{"compound": "Ag3ReBr2Cl6", "space_group": "C2/m, no. 12", "method": "r2SCAN+rVV10", "calculated bandgap energy [eV]": 0.00}
{"compound": "β-silver orthomolybdate", "system": "at the r2SCAN geometry", "method": "r2SCAN0", "calculated bandgap energy [eV]": 4.65, "experimental value": "optical gap 3.38 eV (the highest of five samples, the lowest being 3.30 eV, at an unstated temperature, by diffuse reflectance, on a powder)"}
{"compound": "ZnMoS4", "space_group": "I-4, no. 82", "method": "hybrid DFT (HSE06)", "calculated bandgap energy [eV]": 1.08}
{"compound": "ZrNbTe3", "space_group": "C2/m, no. 12", "method": "hybrid DFT (HSE06)", "calculated bandgap energy [eV]": 0.00}
{"compound": "Sr3La2N4", "space_group": "C2/m, no. 12", "method": "DFT (r2SCAN)", "calculated bandgap energy [eV]": 0.00}
{"compound": "ordered CaTiGe0.25Si0.75O5", "space_group": "P1, no. 1", "method": "hybrid DFT (HSE06)", "calculated bandgap energy [eV]": 4.60}
{"compound": "NbZrW2C4", "space_group": "P2/m", "system": "on the lattice of HfZrW2C4", "method": "HISS", "calculated bandgap energy [eV]": 0.00}
{"compound": "POF3 (trifluorophosphine oxide)", "space_group": "P-3m1, no. 164", "method": "hybrid DFT (HSE06)", "calculated bandgap energy [eV]": 8.04}